r²SCAN gives orthorhombic Y2Rh4Al3Ga (Amm2, orthorhombic) a density of 6.922 g/cm³, a mean distance to the closest neighbouring atom of 2.577 Å, a lattice parameter a of 5.993 Å, a b-axis length of 6.000 Å, a cell parameter along the c axis of 9.875 Å and an average bond length from Ga to its 5 closest atoms of 2.473 Å. r²SCAN predicts that Cu2AlGaTe4 (C2) has a mh* (harmonic average over directions) of 0.243 m0 and a CuGaTe2–CuAlTe2 mixing energy (I-42d endmembers as reference) of 0.718 meV atom⁻¹. harmonic phonons (r2SCAN+U, with PBEsol+U's Born charges) gives tetragonal AgUF6 (P42/mcm, tetragonal) a r2SCAN+U frequency of the lowest cell-doubling zone-boundary phonon (imaginary modes listed as negative) of 13 cm^-1, a r2SCAN+U maximum zone-center phonon frequency without the nonanalytic correction of 582 cm^-1, a lowest phonon frequency ω_min in r2SCAN+U (negative if imaginary, otherwise set to 0) of -33 cm^-1, a minimum Γ-point optical phonon frequency using r2SCAN with a Hubbard U correction (imaginary modes negative) of -33 cm^-1 and a maximum phonon frequency (r2SCAN+U) of 583 cm^-1. HSE gives N substituting for C (site 1 of 3) in Ta4Nb2C3 (P3m1) (1 in 12) a DOS within ~0.4 eV of EF of 0.244 states/eV per atom. r²SCAN gives monoclinic Ca2NiSn3 (Cm, monoclinic) an abs. cross section per particle volume (small sphere in water, 400–700 nm) of 15 μm²/μm³ and an abs. cross section per particle volume (small sphere in water, 700–1350 nm) of 5.4 μm²/μm³. r2SCAN+U predicts that monoclinic ZnCoTe3O8 (C2, monoclinic) has a shortest Te–O bond length of 1.88 Å, a shortest Zn–O bond length of 2.01 Å and a shortest Co–O bond length of 2.02 Å. r²SCAN gives Ti2Pt3Cu3 (R32) a D(EF) of 0.37 per eV per atom. PET-MAD-S 1.6 (machine-learned potential) gives Ra2MgF6 (I4/mmm) a minimum optical phonon frequency ω_min at the Γ point (imaginary modes negative) of 54.97 cm^-1. r²SCAN predicts that triclinic Rh3Ga5 (P-1, triclinic) has a formation energy per atom of -0.63 eV atom⁻¹. r²SCAN predicts that half-Heusler HfRuSb has a Hf 5d projected DOS at the Fermi level (states/eV per Hf atom) of 1.38, a Ru 4d projected DOS at the Fermi level (states/eV per Ru atom) of 1.12, a Sb 5s projected DOS at the Fermi level (states/eV per Sb atom) of 0.023 and a Sb 5p projected DOS at the Fermi level (states/eV per Sb atom) of 0.64. r²SCAN predicts that orthorhombic ZnGa2S4 (Imma, orthorhombic) has a density of 4.35 g/cm³, a ΔE vs. competing phases of 282 meV atom⁻¹ and an atomization energy per atom of 3.32 eV atom⁻¹. When ZnGa2S4 (defect chalcopyrite, I-4) is measured, the density is 3.8 g/cm³ (structure uncertain). LDA predicts that tetragonal Au2MnGeS4 (I-4, tetragonal) has a calculated E_gap of 0.16 eV. r²SCAN predicts that tetragonal Mg6GaSn (P4/mmm, tetragonal) has an imaginary dielectric function ε2 (interband only) at 0.5 eV of 36, an imaginary dielectric function ε2 (interband only) at 0.75 eV of 20, an imaginary dielectric function ε2 (interband only) at 1 eV of 25, an imaginary dielectric function ε2 (interband only) at 1.25 eV of 47, an imaginary dielectric function ε2 (interband only) at 1.5 eV of 32 and an imaginary dielectric function ε2 (interband only) at 2 eV of 32. HSE06 with spin-orbit coupling gives chalcopyrite CdSnAs2 (geometry optimized at the r²SCAN+rVV10 level) a calculated E_gap of 0.19 eV. In experiments on it, the band gap is 0.26 eV (chalcopyrite, 0 K). r2SCAN+U predicts that cubic RbUO3 (Pm-3m, cubic) has a speed of sound (longitudinal) of 5.70 km/s, a transverse sound velocity of 3.16 km/s, an average acoustic velocity of 3.52 km/s, a Debye temperature (ΘD) of 413 K and a lower limit of lattice thermal conductivity of 1.0 W m-1 K-1. r²SCAN predicts that hexagonal YIr3Cu2 (P6/mmm, hexagonal) has a principal component of the electric field gradient at the yttrium site of 1.60 ×10²¹ V/m², an asymmetry parameter of the electric field gradient at Y of 0.00, a principal component of the electric field gradient at the copper site of -4.66 ×10²¹ V/m², an asymmetry parameter of the electric field gradient at Cu of 0.00, an absolute value of eQV_zz/h at the copper nucleus of 24.8 MHz and a maximum copper nuclear quadrupole resonance (NQR) frequency of 12.4 MHz. LDA predicts that wolframite-type ScTaO4 has a calculated E_gap of 4.07 eV. r²SCAN gives Sc3NiIr2 (Cmmm) a second-order elastic constant C11 of 259 GPa, a second-order elastic constant C12 of 101 GPa, a second-order elastic constant C13 of 109 GPa, a second-order elastic constant C22 of 252 GPa, a second-order elastic constant C23 of 106 GPa and a second-order elastic constant C33 of 257 GPa. GGA-PBEsol gives Mg3ZnSe4 (Amm2) a minimum optical phonon frequency ω_min at the Γ point (imaginary modes negative) of 22.01 cm^-1, a one-third of the trace of the high-frequency dielectric tensor of 5.073 and a directionally averaged long-wavelength refractive index of 2.252. LDA predicts that Br(I) in orthorhombic BiSeI (Pnma, orthorhombic) (1 in every 8 substituted) (remark: doubtful: it includes the strain energy of another functional's geometry) has a ΔE_sub of -0.27 eV. HSE predicts that the (100) surface of beta-ZnP2 (P21/c) (ending in Zn over P, from the bulk band edges) has a surface ionization potential (IP) of 4.74 eV. r²SCAN predicts that HfTi3Si4 (Pm) has a Hf 5d projected DOS at the Fermi level (states/eV per Hf atom) of 0.26, a Ti 3d projected DOS at the Fermi level (states/eV per Ti atom) of 0.44 and a Si 3p projected DOS at the Fermi level (states/eV per Si atom) of 0.045. HSE predicts that V(Mg) in tetragonal CuMg2AlSe4 (I-42m, tetragonal) (remark: further charges may be stable) has a trap level Et − Ev (0/-1) of 0.59 eV, a trap depth Ec − Et (0/-1) of 2.12 eV, a trap level Et − Ev (-1/-2) of 1.12 eV and a trap depth Ec − Et (-1/-2) of 1.59 eV. GGA-PBEsol gives rhombohedral Pb3Sn2S3Se2 (R3m, rhombohedral) (at 0.5 gigapascals) a minimum optical phonon frequency ω_min at the Γ point (imaginary modes negative) of 35.31 cm^-1. r2SCAN with spin–orbit coupling predicts that 2H-MoS2 (remark: The undoped crystal's own electrons and holes change the coefficient by 10 μV/K or more up to 10¹⁸ per cm³ at 900 K, and the second set's often at heavier doping and lower temperature too. Those values hang on the gap, and on giving electrons and holes the same relaxation time. r2SCAN usually makes a gap too narrow. HSE06 gives these bands a gap of 1.46 eV) has a thermoelectric power of the undoped crystal at 900 K of -45 μV/K. r²SCAN gives KRuIrO6 (P312) an electron band mass of 8.60 m0. r²SCAN predicts that Cu2Au5Ga (I4/mmm) has a D(EF) of 0.29 per eV per atom. r2SCAN with the RPA's correction gives neutral V(O) in calcite-type InBO3 (R-3c, rhombohedral) a RPA-corrected oxygen vacancy formation energy of 6.10 eV. HSE06+D3(BJ) gives triclinic C15H10O2 (P-1, triclinic) (at 2 gigapascals) a calculated min. direct gap of 2.327 eV. r2SCAN+rVV10 predicts that the (11-20) face of hexagonal Rb2Se2 (P-62m, hexagonal) (terminated by Rb over 2 Rb and 6 Se, from the bulk band edges) has a surface ionization potential (IP) of 2.79 eV. r2SCAN+rVV10 predicts that triclinic C18H34N4NiO14 (P-1, triclinic) has an E_hull of 92 meV atom⁻¹, an atomization energy per atom of 4.57 eV atom⁻¹ and a density of 1.60 g/cm³. r²SCAN gives Lu2O3 (Ia-3) a volume per atom of 13.9 Å3/atom. In experiments on it, the volume is 14.04 Å³/atom (diffraction).